Formula & Space group & experiment & Method & Result \\
\hline
fluorite CdF2 & Fm-3m & refractive index = 1.5726 (at 632.8 nm) & G0W0+BSE & exciton binding energy (lowest direct state) 0.702 eV; index of refraction at 589 nm (excitons included) 1.628 \\
IrTe$_6$I$_3$ & #167 & - & r2SCAN+rVV10 and r2SCAN & wavenumber ν̃ of the most intense IR line 66 cm^-1; highest infrared intensity among the vibrational modes 593 km/mol; total infrared absorption intensity 2062 km/mol; highest polar LO phonon frequency 179 cm^-1 \\